{"formula": "GaBP2", "sg": "P-4m2, no. 115", "xc": "PET-OMAD-S (machine-learned potential)", "mean coefficient of linear thermal expansion at T = 300 K [ppm/K]": 4.578, "Grüneisen parameter at 300 K": 0.763, "heat capacity C_p at 300 K [J/(mol K)]": 77.00, "absolute entropy at 298.15 K [J/(mol K)]": 74.76}
{"formula": "rocksalt potassium bromide (KBr)", "sg": "Fm-3m, no. 225", "xc": "DFT-PBEsol", "mean coefficient of linear thermal expansion at T = 300 K [ppm/K]": 39.66, "Grüneisen parameter at 300 K": 1.598, "heat capacity C_p at 300 K [J/(mol K)]": 51.84, "absolute entropy at 298.15 K [J/(mol K)]": 96.30, "observed": "linear thermal expansion coefficient = 43 10⁻⁶/K (293 to 333 K), Grüneisen parameter = 1.47 (high-temperature harmonic limit, corrected to fixed volume, thermal expansion and bulk modulus), heat capacity = 52.3 J/(mol K) (298 K), standard entropy = 95.94 J/(mol K) (single crystal, 298.15 K, adiabatic calorimetry)"}
{"formula": "Co2RhAl3", "sg": "P-3m1, no. 164", "xc": "PET-OMAD-S (machine-learned potential)", "mean coefficient of linear thermal expansion at T = 300 K [ppm/K]": 9.622, "Grüneisen parameter at 300 K": 1.750, "heat capacity C_p at 300 K [J/(mol K)]": 132.84, "absolute entropy at 298.15 K [J/(mol K)]": 137.94}
{"formula": "CsCl-type MgAg", "case": "at 10 GPa", "xc": "PET-OMAD-S (machine-learned potential)", "mean coefficient of linear thermal expansion at T = 300 K [ppm/K]": 13.01, "Grüneisen parameter at 300 K": 1.844, "heat capacity C_p at 300 K [J/(mol K)]": 47.00, "absolute entropy at 298.15 K [J/(mol K)]": 64.80, "observed": "MgAg (Pm-3m) at ambient pressure: heat capacity = 50.2 J/(mol K) (298 K); MgAg (Pm-3m) at ambient pressure: linear thermal expansion coefficient = 21 10⁻⁶/K (293 K)"}
{"formula": "rocksalt sodium chloride (NaCl)", "xc": "DFT-PBEsol", "mean coefficient of linear thermal expansion at T = 300 K [ppm/K]": 38.17, "Grüneisen parameter at 300 K": 1.653, "heat capacity C_p at 300 K [J/(mol K)]": 50.54, "absolute entropy at 298.15 K [J/(mol K)]": 71.92, "observed": "linear thermal expansion coefficient = 40 10⁻⁶/K (cubic, single crystal, 298 K), Grüneisen parameter = 1.63 (derived from expansion, compressibility and heat capacity), heat capacity = 51.4 J/(mol K) (granulated salt), standard entropy = 72.1 J/(mol K) (halite, 298.15 K)"}
{"formula": "cubic diamond (carbon) (C)", "xc": "DFT-PBEsol", "mean coefficient of linear thermal expansion at T = 300 K [ppm/K]": 1.022, "Grüneisen parameter at 300 K": 0.744, "heat capacity C_p at 300 K [J/(mol K)]": 6.304, "absolute entropy at 298.15 K [J/(mol K)]": 2.401, "observed": "linear thermal expansion coefficient = 1 10⁻⁶/K (diamond, 300 K, type IIa), Grüneisen parameter = 1.1 (diamond, 298 K, from expansion), heat capacity = 6.11 J/(mol K) (diamond, 300 K, type IIa), standard entropy = 0.568 cal/(mol K) (diamond, 298 K)"}
{"formula": "B2 TiRu", "sg": "Pm-3m, no. 221", "xc": "PET-OMAD-S (machine-learned potential)", "mean coefficient of linear thermal expansion at T = 300 K [ppm/K]": 7.783, "Grüneisen parameter at 300 K": 1.793, "heat capacity C_p at 300 K [J/(mol K)]": 46.16, "absolute entropy at 298.15 K [J/(mol K)]": 53.48}
{"formula": "fcc aluminum (Al)", "xc": "DFT-PBEsol", "mean coefficient of linear thermal expansion at T = 300 K [ppm/K]": 19.67, "Grüneisen parameter at 300 K": 2.057, "heat capacity C_p at 300 K [J/(mol K)]": 23.85, "absolute entropy at 298.15 K [J/(mol K)]": 26.90, "observed": "linear thermal expansion coefficient = 24 10⁻⁶/K (fibre), Grüneisen parameter = 2.17 (298 K, from thermal expansion data), heat capacity = 24.3 J/(mol K) (300 K), standard entropy = 28.33 J/(mol K) (298.15 K)"}
{"formula": "lithium aluminum telluride (LiAlTe2)", "sg": "I-42d, no. 122", "xc": "PET-OMAD-S (machine-learned potential)", "mean coefficient of linear thermal expansion at T = 300 K [ppm/K]": 12.94, "Grüneisen parameter at 300 K": 0.874, "heat capacity C_p at 300 K [J/(mol K)]": 91.80, "absolute entropy at 298.15 K [J/(mol K)]": 142.80}
{"formula": "NaCl-type rubidium bromide (RbBr)", "xc": "PET-OMAD-S (machine-learned potential)", "mean coefficient of linear thermal expansion at T = 300 K [ppm/K]": 43.28, "Grüneisen parameter at 300 K": 1.661, "heat capacity C_p at 300 K [J/(mol K)]": 52.60, "absolute entropy at 298.15 K [J/(mol K)]": 108.82, "observed": "linear thermal expansion coefficient = 38 10⁻⁶/K (NaCl type), Grüneisen parameter = 1.5 (298.15 K, thermodynamic), heat capacity = 12.68 cal/(mol K) (298 K), standard entropy = 25.88 cal/(mol K) (298 K)"}
{"formula": "CsCl-type LiAg", "xc": "PET-OMAD-S (machine-learned potential)", "mean coefficient of linear thermal expansion at T = 300 K [ppm/K]": 34.06, "Grüneisen parameter at 300 K": 1.992, "heat capacity C_p at 300 K [J/(mol K)]": 47.16, "absolute entropy at 298.15 K [J/(mol K)]": 67.12}
{"formula": "BaCa3S4", "sg": "Pm-3m, no. 221", "xc": "DFT-PBEsol", "mean coefficient of linear thermal expansion at T = 300 K [ppm/K]": 14.72, "Grüneisen parameter at 300 K": 1.599, "heat capacity C_p at 300 K [J/(mol K)]": 192.00, "absolute entropy at 298.15 K [J/(mol K)]": 263.60}
{"formula": "Mg8PbGe3", "sg": "Pm-3m", "xc": "DFT-PBEsol", "mean coefficient of linear thermal expansion at T = 300 K [ppm/K]": 16.17, "Grüneisen parameter at 300 K": 1.404, "heat capacity C_p at 300 K [J/(mol K)]": 285.4, "absolute entropy at 298.15 K [J/(mol K)]": 383.4}
{"formula": "indium nitride (InN)", "sg": "Cmc2_1, no. 36", "xc": "DFT-PBEsol", "mean coefficient of linear thermal expansion at T = 300 K [ppm/K]": 3.644, "Grüneisen parameter at 300 K": 0.703, "heat capacity C_p at 300 K [J/(mol K)]": 39.32, "absolute entropy at 298.15 K [J/(mol K)]": 46.02, "observed": "InN (P63mc): heat capacity = 41.7 J/(mol K) (298 K); InN (hexagonal, P63mc): standard entropy = 43.5 J/(mol K) (298 K); InN (wurtzite, P63mc): linear thermal expansion coefficient = 3.8 10⁻⁶/K (298 K)"}
{"formula": "AlB2-type titanium diboride (TiB2)", "sg": "P6/mmm, no. 191", "xc": "DFT-PBE", "mean coefficient of linear thermal expansion at T = 300 K [ppm/K]": 4.942, "Grüneisen parameter at 300 K": 1.308, "heat capacity C_p at 300 K [J/(mol K)]": 44.52, "absolute entropy at 298.15 K [J/(mol K)]": 27.939, "observed": "linear thermal expansion coefficient = 7.8 10⁻⁶/K (mean coefficient), heat capacity = 10.551 cal/(mol K) (298 K), standard entropy = 6.808 cal/(mol K) (298 K)"}
{"formula": "Sr3CaS4", "sg": "Pm-3m, no. 221", "xc": "PET-OMAD-S (machine-learned potential)", "mean coefficient of linear thermal expansion at T = 300 K [ppm/K]": 14.70, "Grüneisen parameter at 300 K": 1.546, "heat capacity C_p at 300 K [J/(mol K)]": 192.40, "absolute entropy at 298.15 K [J/(mol K)]": 266.48}
{"formula": "cubic gallium antimonide (GaSb)", "xc": "PET-OMAD-S (machine-learned potential)", "mean coefficient of linear thermal expansion at T = 300 K [ppm/K]": 6.649, "Grüneisen parameter at 300 K": 0.689, "heat capacity C_p at 300 K [J/(mol K)]": 47.88, "absolute entropy at 298.15 K [J/(mol K)]": 78.66, "observed": "linear thermal expansion coefficient = 6.2 10⁻⁶/K (zincblende, 300 K), Grüneisen parameter = 0.75 (high-temperature value, thermal expansion), heat capacity = 11.6 cal/(mol K) (298 K, calorimetry), standard entropy = 77.36 J/(mol K) (298 K)"}
{"formula": "CsCl-type YAg", "xc": "DFT-PBEsol", "mean coefficient of linear thermal expansion at T = 300 K [ppm/K]": 12.97, "Grüneisen parameter at 300 K": 1.629, "heat capacity C_p at 300 K [J/(mol K)]": 50.86, "absolute entropy at 298.15 K [J/(mol K)]": 94.24}
{"formula": "TaTiC2", "sg": "P4/mmm, no. 123", "xc": "PET-OMAD-S (machine-learned potential)", "mean coefficient of linear thermal expansion at T = 300 K [ppm/K]": 6.685, "Grüneisen parameter at 300 K": 1.923, "heat capacity C_p at 300 K [J/(mol K)]": 71.96, "absolute entropy at 298.15 K [J/(mol K)]": 66.36}
{"formula": "Pb4TeSe3", "sg": "Pm-3m, no. 221", "xc": "DFT (LDA)", "mean coefficient of linear thermal expansion at T = 300 K [ppm/K]": 19.07, "Grüneisen parameter at 300 K": 2.367, "heat capacity C_p at 300 K [J/(mol K)]": 204.48, "absolute entropy at 298.15 K [J/(mol K)]": 408.48}
{"formula": "rock-salt SrSe", "sg": "Fm-3m", "xc": "DFT-PBEsol", "mean coefficient of linear thermal expansion at T = 300 K [ppm/K]": 14.44, "Grüneisen parameter at 300 K": 1.457, "heat capacity C_p at 300 K [J/(mol K)]": 49.42, "absolute entropy at 298.15 K [J/(mol K)]": 81.20}
{"formula": "Ta3NbRu4Sb4", "sg": "P-43m, no. 215", "xc": "DFT-PBEsol", "mean coefficient of linear thermal expansion at T = 300 K [ppm/K]": 5.706, "Grüneisen parameter at 300 K": 1.621, "heat capacity C_p at 300 K [J/(mol K)]": 283.3, "absolute entropy at 298.15 K [J/(mol K)]": 380.4, "refractive index difference n_e − n_o": 0.000}
{"formula": "GaB3As4", "sg": "P-43m", "xc": "PET-OMAD-S (machine-learned potential)", "mean coefficient of linear thermal expansion at T = 300 K [ppm/K]": 4.890, "Grüneisen parameter at 300 K": 0.794, "heat capacity C_p at 300 K [J/(mol K)]": 156.24, "absolute entropy at 298.15 K [J/(mol K)]": 166.48}
{"formula": "Zr2TiB6", "sg": "R-3m", "xc": "PET-OMAD-S (machine-learned potential)", "mean coefficient of linear thermal expansion at T = 300 K [ppm/K]": 6.129, "Grüneisen parameter at 300 K": 1.503, "heat capacity C_p at 300 K [J/(mol K)]": 144.90, "absolute entropy at 298.15 K [J/(mol K)]": 104.13}
{"formula": "scheelite-type barium molybdate (BaMoO4)", "xc": "PET-OMAD-S (machine-learned potential)", "mean coefficient of linear thermal expansion at T = 300 K [ppm/K]": 14.08, "Grüneisen parameter at 300 K": 1.271, "heat capacity C_p at 300 K [J/(mol K)]": 119.16, "absolute entropy at 298.15 K [J/(mol K)]": 153.54, "observed": "linear thermal expansion coefficient = 8.53 10⁻⁶/K (powder, 298 to 1273 K, high-temperature X-ray diffraction), heat capacity = 114.7 J/(mol K) (298 K), standard entropy = 152.7 J/(mol K) (298.15 K, low-temperature calorimetry)"}
{"formula": "B1 tantalum carbide (TaC)", "xc": "PET-OMAD-S (machine-learned potential)", "mean coefficient of linear thermal expansion at T = 300 K [ppm/K]": 6.412, "Grüneisen parameter at 300 K": 2.118, "heat capacity C_p at 300 K [J/(mol K)]": 37.22, "absolute entropy at 298.15 K [J/(mol K)]": 47.30, "observed": "linear thermal expansion coefficient = 6.25 10⁻⁶/K (as a mean over that range, from 296 to 1,273 K, by optical dilatometry, on a dense, pure sample), heat capacity = 36.76 J/(mol K) (rock salt (B1), 298 K), standard entropy = 10.1 cal/(mol K) (298 K, S298 - S0, without zero-point entropy)"}
{"formula": "fcc iridium (Ir)", "sg": "Fm-3m, no. 225", "case": "at 8 GPa", "xc": "PET-OMAD-S (machine-learned potential)", "mean coefficient of linear thermal expansion at T = 300 K [ppm/K]": 5.264, "Grüneisen parameter at 300 K": 2.310, "heat capacity C_p at 300 K [J/(mol K)]": 24.03, "absolute entropy at 298.15 K [J/(mol K)]": 33.12, "observed": "Ir (Fm-3m) at ambient pressure: Grüneisen parameter = 2.39, heat capacity = 24.9 J/(mol K) (300 K); Ir (fcc, Fm-3m) at ambient pressure: linear thermal expansion coefficient = 6.5 10⁻⁶/K (293 to 373 K), standard entropy = 8.48 cal/(mol K) (298 K)"}
{"formula": "Zn2TeSe", "sg": "P-4m2, no. 115", "xc": "PET-OMAD-S (machine-learned potential)", "mean coefficient of linear thermal expansion at T = 300 K [ppm/K]": 7.783, "Grüneisen parameter at 300 K": 0.815, "heat capacity C_p at 300 K [J/(mol K)]": 96.08, "absolute entropy at 298.15 K [J/(mol K)]": 155.96}
{"formula": "rocksalt sodium fluoride (NaF)", "sg": "Fm-3m, no. 225", "xc": "DFT-PBE", "mean coefficient of linear thermal expansion at T = 300 K [ppm/K]": 33.58, "Grüneisen parameter at 300 K": 1.579, "heat capacity C_p at 300 K [J/(mol K)]": 47.70, "absolute entropy at 298.15 K [J/(mol K)]": 53.18, "observed": "linear thermal expansion coefficient = 36 10⁻⁶/K (293 K), Grüneisen parameter = 1.57 (expansion), heat capacity = 46.82 J/(mol K) (rock salt (B1), 298 K), standard entropy = 51 J/(mol K) (cubic, 298 K)"}
{"formula": "B2 RhAl", "sg": "Pm-3m", "xc": "DFT-PBEsol", "mean coefficient of linear thermal expansion at T = 300 K [ppm/K]": 8.582, "Grüneisen parameter at 300 K": 1.942, "heat capacity C_p at 300 K [J/(mol K)]": 45.40, "absolute entropy at 298.15 K [J/(mol K)]": 50.10}
{"formula": "LaYRu4Si4", "sg": "Cmmm, no. 65", "xc": "DFT-PBEsol", "mean coefficient of linear thermal expansion at T = 300 K [ppm/K]": 6.651, "Grüneisen parameter at 300 K": 1.346, "heat capacity C_p at 300 K [J/(mol K)]": 225.8, "absolute entropy at 298.15 K [J/(mol K)]": 268.6}
{"formula": "zincblende silicon carbide (SiC)", "case": "at 2 GPa", "xc": "DFT-PBE", "mean coefficient of linear thermal expansion at T = 300 K [ppm/K]": 2.369, "Grüneisen parameter at 300 K": 0.719, "heat capacity C_p at 300 K [J/(mol K)]": 27.34, "absolute entropy at 298.15 K [J/(mol K)]": 17.080, "observed": "SiC (cubic, beta, F-43m) at ambient pressure: heat capacity = 26.86 J/(mol K) (298.15 K), standard entropy = 16.61 J/(mol K) (298.15 K); SiC (phase not stated) at ambient pressure: Grüneisen parameter = 0.76 (high-temperature value, thermal expansion); SiC (β, F-43m) at ambient pressure: linear thermal expansion coefficient = 4.5 10⁻⁶/K (293 to 1273 K, whisker)"}